KCuVBr5 (space group C2/c) | r2SCAN with spin–orbit coupling | orbital moments (spins along b, Cu) 0.012 μB | orbital moments (spins along b, V) -0.030 μB
Ga2SrP2 (space group No. 194) | GW (G₀W₀@r2SCAN) | calculated smallest direct gap 1.291 eV
B1 MgO(100)/cubic YNiBi(110) heterojunction, lattice match 2 | r2SCAN+rVV10 with HSE06 band edges | valence offset (film less substrate) -3.92 eV | conduction offset (film less substrate) 2.55 eV
Zr6CoBi2 (space group P-62m) | r2SCAN | calculated band gap with spin-orbit coupling 0.00 eV
Sn2ZrS5Se (space group No. 156), under biaxial strain of +1.6% in the (0001) plane, other dimensions fixed | PET-OMat-S+D3(BJ) (machine-learned potential) | lowest optical phonon at the zone centre (negative if imaginary) 17.14 cm⁻¹
amorphous Si76Al24 oxynitride with 18% N | r2SCAN+rVV10 (remark: a learned potential made the glass) | density 2.56 g/cm³
C22H16N6O10Zn (space group No. 2) | r2SCAN+rVV10 | energy above hull 372 meV/atom | cohesive energy 5.07 eV/atom | density 1.81 g/cm³
VRbCs2F6 (space group No. 166) | r2SCAN with spin–orbit coupling | orbital moments (spins along c, V) -0.025 μB
FeBaTeO6 (space group No. 149) | r2SCAN+U | magnetisation 0.35 T
HgZn3Se4 (space group R3m) | r2SCAN | calculated band gap 0.66 eV
In6MgCa2 (space group No. 164) | r2SCAN | resistivity times mean free path along worst axis 26.6 ×10⁻¹⁶ Ω m²
rutile ZnF2 (space group No. 136), (101) slab, top layer F, then Zn, from the bulk band edges | r2SCAN | surface electron affinity 4.19 eV
RbHSeO4 (space group P1), neutral H vacancy (site 2 of 3), 42-atom cell | HSE06 | mean outward shift of the defect site's first shell of neighbours -0.016 Å | largest shift of a host atom 0.201 Å
Ir3NiY2Si4 (space group No. 115) | r2SCAN | bulk modulus 177 GPa
PtMg2SrSi (space group No. 107) | r2SCAN | reflectance (450 nm) 56 % | reflectance (550 nm) 56 % | reflectance (633 nm) 56 % | reflectance (650 nm) 55 %
V2In2O7 (space group No. 227) | r2SCAN (remark: the magnetic order is undecided) | magnetic moment 0.18 μB per atom
In2AuAgPd2Zr2 (space group No. 115) | r2SCAN (remark: metallic, and in good metals electrons carry most of the heat) | bulk over shear modulus 5.01 | longitudinal sound speed 4.10 km/s | transverse sound speed 1.63 km/s | mean sound speed 1.84 km/s | Debye temperature 207 K | minimum lattice thermal conductivity 0.58 W/(m K)
ScGaN2 (space group P3m1) | GW (G₀W₀@PBE) | calculated band gap 3.10 eV
BiSnMg2 (space group No. 123) | r2SCAN+rVV10 | mean Bader charge (Mg) 1.45 e | mean Bader charge (Sn) -1.41 e | mean Bader charge (Bi) -1.48 e
InScSe2 (space group No. 166), carriers: both | HSE06 with spin-orbit coupling where it matters, over all directions | electron effective mass 0.88 electron masses
AgCuAl2Se4 (space group I-42m), (103) surface, ending in half a plane of Ag over Se, from the bulk band edges | r2SCAN | surface ionization energy 5.15 eV
Im-3m Li(110) on P63mc AlN(11-20), fit 2 | r2SCAN+rVV10 | shortest distance across 1.92 Å | interface dipole -0.423 eV
TaGa2Co (space group F222) | HSE06 | calculated band gap 0.00 eV
YLaO2Se (space group No. 11), CB electrons | r2SCAN with spin–orbit coupling | Seebeck coefficient at 300 K (doping 1e+18 per cm³) -544 μV/K | Seebeck coefficient at 300 K (doping 1e+19 per cm³) -348 μV/K | Seebeck coefficient at 300 K (doping 1e+20 per cm³) -166 μV/K | Seebeck coefficient at 300 K (doping 1e+21 per cm³) -57 μV/K
Al2Fe2Ba2Li4As5P (space group No. 25) | r2SCAN | calculated band gap 0.16 eV
tetragonal Mo5Si3(101)/palmierite-type Ba3P2O8(0001) stack | r2SCAN+rVV10 with HSE06 band edges (remark: this method failed a lab check: a barrier's change between two metals on one substrate) | electron barrier 2.97 eV | hole barrier 4.09 eV
Ni2Nb (space group No. 71), under biaxial strain of +3.6% in the (001) plane, other dimensions fixed | r2SCAN | lowest optical phonon at the zone centre (negative if imaginary) 147.0 cm⁻¹
NaSe (space group P-1) | PBEsol (remark: doubtful: two programs disagree under PBEsol) | mean electronic relative permittivity 8.155 | long-wavelength refractive index (mean over directions) 2.856
NiTi2 (space group No. 139) | r2SCAN | formation energy -0.28 eV per atom; vs lab value: NiTi2 (Fd-3m): formation enthalpy -75.9 kJ/mol (solution calorimetry in liquid Al)
Sr4N2S (space group No. 63), CB electrons | r2SCAN with spin–orbit coupling (remark: The undoped crystal's own electrons and holes change the coefficient by 10 μV/K or more up to 10¹⁸ per cm³ at 900 K, and the second set's often at heavier doping and lower temperature too. Those values hang on the gap, and on giving electrons and holes the same relaxation time. r2SCAN usually makes a gap too narrow. HSE06 gives these bands a gap of 1.32 eV) | Seebeck coefficient at 600 K (doping 1e+18 per cm³) -448 μV/K | Seebeck coefficient at 600 K (doping 1e+19 per cm³) -256 μV/K | Seebeck coefficient at 600 K (doping 1e+20 per cm³) -101 μV/K
HgPbS2 (space group No. 166) | r2SCAN+rVV10 | energy above hull 135 meV/atom | cohesive energy 2.82 eV/atom | density 6.12 g/cm³ | formation energy with spin-orbit coupling -0.265 eV/atom
CaO6Br2 (space group No. 15) | r2SCAN | mean distance from the Ca site to its 10 nearest neighbours 2.642 Å